{"compound": "beta-tellurium(VI) oxide", "system": "at 8 GPa", "method": "DFT (r2SCAN)", "volume [Å³/atom]": 10.8, "experiment": "TeO3 (R-3c) at ambient pressure: volume = 11.27 Å³/atom (diffraction)"}
{"compound": "Y2Zr2N3", "space_group": "C2/m", "system": "(001) surface, 11.1 Å film", "method": "GAM", "work function [eV]": 3.51}
{"compound": "Si₂₂.₃Mg₁₁.₁B₄.₁Ca₃.₇O₄₅.₃N₁₃.₅ glass", "method": "r2SCAN+rVV10", "remark": "a learned potential made the glass", "electronic dielectric constant": 2.84, "static dielectric constant": 7.89}
{"compound": "Y3Ag4MnS8", "space_group": "C2/m", "method": "DFT (r2SCAN)", "log moment slope with log volume": 0.04, "hydrostatic bulk modulus [GPa]": 52.0}
{"compound": "MgCdCoAs₂O₈", "space_group": "P1", "system": "(001) plane strained biaxially by -0.8%", "method": "DFT (r2SCAN)", "largest spin moment on one atom [μB]": 2.688}
{"compound": "Na₃CaMg₃AlF₁₄", "space_group": "R3̄m", "system": "mobile holes (h⁺)", "method": "HSE06 + SOC", "remark": "The holes are so heavy that they may hop rather than move in bands, which the calculation assumes", "highest power factor over relaxation time (300 K) [×10¹⁰ W/(m K² s)]": 3.8, "highest power factor over relaxation time (600 K) [×10¹⁰ W/(m K² s)]": 4.2, "highest power factor over relaxation time (900 K) [×10¹⁰ W/(m K² s)]": 4.6}
{"compound": "Pa₃AsN₄", "space_group": "P4/mmm", "method": "DFT (r2SCAN)", "volume [Å³/atom]": 16.1}
{"compound": "CuBS2", "space_group": "P21", "method": "r2SCAN shifted to the HSE06 gap", "calculated onset above band gap [eV]": 0.02, "onset of direct absorption at 10 per μm [eV]": 2.18, "direct absorption at 589 nm [per μm]": 4.6, "efficiency of an ideal solar cell 0.5 μm thick by direct absorption [%]": 22.4}